DFT results

trigonal MgHgNiF6 (P-31c, no. 163)
functional: r2SCAN+U
volume per atom: 12.8 A^3/atom

tetragonal InBPSb (P-4m2, no. 115)
functional: PBEsol
volume per atom: 20.5 A^3/atom

rhombohedral Ba2AgAs (R-3m, no. 166)
functional: LDA
volume per atom: 35.9 A^3/atom

InNi4 (Immm), spins alternating (110) planes
functional: r²SCAN
volume per atom: 12.3 A^3/atom

monoclinic Ga3Al3As4Sb2 (Cm, no. 8)
functional: r²SCAN
volume per atom: 24.9 A^3/atom

monoclinic PtSSe (C2/m, no. 12)
functional: rev-vdW-DF2
volume per atom: 21.6 A^3/atom

orthorhombic Ba2CuSi3 (Fmmm, no. 69)
functional: r²SCAN
volume per atom: 25.3 A^3/atom

C12H8Hg2I4N6 (P-1)
functional: r2SCAN+rVV10
volume per atom: 15.3 A^3/atom
measured: volume 16.13 Å³/atom (298 K, diffraction)

KLiSiAs2 (Fddd)
functional: r²SCAN
volume per atom: 24.2 A^3/atom

orthorhombic Ca7AgCu6O12Cl4 (Amm2, no. 38)
functional: r2SCAN+rVV10
volume per atom: 13.4 A^3/atom

B2 YCd
functional: r²SCAN
volume per atom: 26.1 A^3/atom
measured: volume 25.72 Å³/atom (diffraction)

B2 YIr
functional: r²SCAN
volume per atom: 19.9 A^3/atom
measured: volume 19.65 Å³/atom (diffraction)